First-principles data

Compound & Symmetry & System & Functional & V/N [Å3/atom] & experimental value \\
\hline
Sc2TiCo5Si2 & P4/mbm & - & DFT (r2SCAN) & 13.4 & - \\
AgPb2IrO6 & R3 & - & DFT (r2SCAN) & 14.2 & - \\
Cu3Sn & P63/mmc, no. 194 & +3% biaxial strain in the (11-20) plane & PET-MAD-S 1.6 (machine-learned potential) & 14.5 & unstrained Cu3Sn (Cmcm): volume = 14.28 Å³/atom (293 K, diffraction) \\
La4NiFe3O12 & P-1, no. 2 & - & r2SCAN+U & 12.0 & - \\